compound, symmetry, case, lab value, functional, result
VNi2Ir8, C2/m, -, -, DFT (r2SCAN), ⟨ε2^inter⟩ (800–2500 nm) 108
SrNiRhAl5, Imm2, -, -, DFT (r2SCAN), ε1 at 633 nm -5.5; imaginary permittivity ε″ at 633 nm 13
CaMg6Zn6, Immm, -, -, DFT (r2SCAN), interband part of Im ε(ω) at a photon energy of 0.5 eV 120; interband part of Im ε(ω) at a photon energy of 0.75 eV 74; interband part of Im ε(ω) at a photon energy of 1 eV 55; interband part of Im ε(ω) at a photon energy of 1.25 eV 42; interband part of Im ε(ω) at a photon energy of 1.5 eV 40; interband part of Im ε(ω) at a photon energy of 2 eV 20
Lu2Si2O7, P2_1/c, mobile holes (h⁺), -, r2SCAN + SOC, max. power factor/τ (T = 300 K) 10 ×10¹⁰ W/(m K² s); max. power factor/τ (T = 600 K) 15 ×10¹⁰ W/(m K² s); max. power factor/τ (T = 900 K) 15 ×10¹⁰ W/(m K² s)
Pd3P2S8, P-3m1, structure relaxed with r2SCAN+rVV10, band gap 2.12 eV, HISS, calculated E_gap 3.1 eV
AgAuCuSbTe4, P222, -, -, DFT (r2SCAN), wavenumber of the lowest-lying optical phonon at the Brillouin zone centre (negative if imaginary) 29.01 1/cm
Zn2TiO4, Imma, -, Zn2TiO4 (P4322): volume 10.81 Å³/atom (diffraction), r2SCANh, volume 11 Å^3/atom
Cu2HfTe2Se, C2/m, -, -, DFT (r2SCAN), bulk modulus 44 GPa